First-principles data

In experiments on unstrained Fe3Ga (Fm-3m), the ordered moment is 2.18 μB (for Fe, 298 K, site D).
Task: estimate the HSE03 result for L12 Fe3Ga (space group Pm-3m) ((001) biaxial strain, ε = +1%).
Answer: density of electronic states g(E) within roughly 0.2 eV on either side of the Fermi level 0.512 states/eV per atom, DOS spin polarization near EF -48.41 %, maximum local spin moment 3.022 μB, energy relative to the unstrained structure -5.944 meV atom⁻¹ and half-trace of the in-plane stress tensor (compression negative) -3.998 GPa

Measurements on Ga2Te5 (I4/m) find a smallest direct gap of 1.36 eV (film, optical absorption corrected for scattering).
Task: estimate the GW (G₀W₀@r2SCAN) result for Ga2Te5 (space group I4/m).
Answer: calculated E_gap 1.63 eV